Computed values

Ru<sub>6</sub>Hf<sub>2</sub>B (Fm-3m)
functional: r²SCAN
ρ: 12.64 g/cm3
E<sub>coh</sub>: 6.71 eV per atom
density of states at the Fermi energy: 1.08 per eV per atom

fcc potassium metal
functional: PET-OMAD-S (machine-learned potential)
bulk modulus K: 3 GPa
experiment: K (Im-3m): bulk modulus = 3.2 GPa (isothermal)

TaMoCO (P3m1)
functional: AM05
calculated E<sub>g</sub>: 0.00 eV

AuCu3-type In<sub>3</sub>Y (Pm-3m)
functional: GGA-PBEsol
lowest ω<sub>opt</sub>(Γ) (< 0 if imaginary): 94.42 cm-1
electron-phonon coupling parameter: 0.473
mean free path l<sub>e</sub> of conduction electrons at 300 K: 9.610 nm

Hf<sub>4</sub>Si<sub>3</sub>GeS<sub>4</sub> (I-42m)
functional: PET-OMAD-S (machine-learned potential)
transverse elastic wave velocity in the polycrystal: 3.165 km s⁻¹
Debye temperature (elastic): 411.7 K

Ba<sub>2</sub>AgO<sub>3</sub> (Immm)
functional: r²SCAN
E<sub>form</sub>: -2.04 eV per atom

Li<sub>2</sub>NaSb (R3m)
functional: r²SCAN
E<sub>form</sub>: -0.64 eV per atom

Ti<sub>2</sub>ScCsO<sub>6</sub> (Imm2)
functional: HSE06
calculated E<sub>g</sub>: 4.47 eV

wurtzite zinc(II) sulfide (P6<sub>3</sub>mc), -3% biaxial strain in the (11-20) plane, other dimensions held
functional: rev-vdW-DF2
calculated E<sub>g</sub>: 2.47 eV
experiment: unstrained ZnS (2H, P63mc): band gap = 3.91 eV (2 K, gap at Gamma)

Gd2S3 (Pnma)
functional: r²SCAN
ρ: 6.12 g/cm3
E<sub>coh</sub>: 5.74 eV per atom
experiment: density = 6.15 g/cm³ (orthorhombic)

SnGe5N8 (R-3m)
functional: GGA-PBEsol
remark: doubtful
hole conductivity effective mass (directional harmonic mean): 0.820 m_0

half-Heusler SnAuLu
functional: optB88-vdW
volume per atom: 24.6 Å³ per atom
experiment: volume = 23.58 Å³/atom (diffraction)

Ga<sub>4</sub>Ac (I4/mmm)
functional: r²SCAN
ρ: 7.80 g/cm3
E<sub>coh</sub>: 3.53 eV per atom
density of states at the Fermi energy: 0.25 per eV per atom

Ta<sub>2</sub>NaRbO<sub>6</sub> (Pmm2)
functional: GGA-PBEsol
ρ: 7.42 g/cm3

wurtzite GaN (P63mc), +1.5% biaxial strain in the (0001) plane
functional: GGA-PBEsol
a-axis length: 3.230 Å
c lattice constant: 5.147 Å
ρ: 5.978 g/cm3
avg. NN distance r<sub>NN</sub>: 1.957 Å
smallest first-neighbour distance of nitrogen: 1.957 Å
longest N bond length in the first coordination shell: 1.964 Å
experiment: unstrained GaN (wurtzite, P63mc): a = 3.19, c = 5.189 Å (298 K), density = 6.15 g/cm³

sodium metastannate (C2/m)
functional: r²SCAN+rVV10
ρ: 4.97 g/cm3
decomposition energy (negative if stable): -118 meV atom⁻¹
E<sub>coh</sub>: 4.36 eV per atom

B2 NiAl (Pm-3m), at 2.5 GPa
functional: PET-OMAD-S (machine-learned potential)
longitudinal wave speed c<sub>L</sub> in a polycrystal: 6.423 km s⁻¹
transverse elastic wave velocity in the polycrystal: 3.256 km s⁻¹
Debye temperature (elastic): 480.6 K

NbTiO<sub>3</sub>N (Imm2)
functional: r²SCAN
ρ: 4.58 g/cm3
decomposition energy (negative if stable): 65 meV atom⁻¹
E<sub>coh</sub>: 6.66 eV per atom

B8 aluminium phosphide
functional: r²SCAN
plasma energy ħω_p (r2SCAN): 3.10 eV
electrical resistivity of a square nanowire 8 nm wide at 300 K (r2SCAN): 47.7 micro-ohm cm
electrical resistivity due to phonon scattering at 77 K, calculated with Ziman's formula and the r2SCAN functional: 3.23 micro-ohm cm
r2SCAN relative temperature coefficient of the electron-phonon resistivity, d(ln ρ)/dT, at 300 K: 0.40 % per K
Drude momentum relaxation time at T = 300 K calculated with r²SCAN: 14.6 fs
resistivity ratio of the least conductive to the most conductive direction at the r2SCAN level: 1.8

Zr<sub>2</sub>BCl<sub>2</sub> (P-3m1)
functional: r²SCAN, for the best-conducting or the mean polarisation
ħω at interband Im ε = 1 (best-conducting or mean polarization): 1.12 eV
lowest plasmon resonance energy (max-conductivity or avg. polarization): 6.22 eV

Zn<sub>2</sub>Be<sub>3</sub>Rh (R3m), no spin
functional: r²SCAN
E<sub>form</sub>: -0.27 eV per atom

NaLi2AuS2 (Ibam)
functional: HSE06
calculated minimum direct band gap: 3.39 eV
ρ: 4.37 g/cm3
decomposition energy (negative if stable): 13 meV atom⁻¹

BaMg2Sb2 (P-3m1)
functional: r²SCANh
calculated minimum direct band gap: 2.40 eV
calculated band gap with SOC: 1.37 eV
ρ: 4.40 g/cm3
decomposition energy (negative if stable): -115 meV atom⁻¹
experiment: density = 4.47 g/cm³ (Al2CaSi2 type, X-ray density)

NaCl-type calcium sulphide, -1.5% biaxial strain in the (001) plane
functional: GLLB-SC
calculated E<sub>g</sub>: 4.41 eV
experiment: unstrained CaS (Fm-3m): band gap = 4.4 eV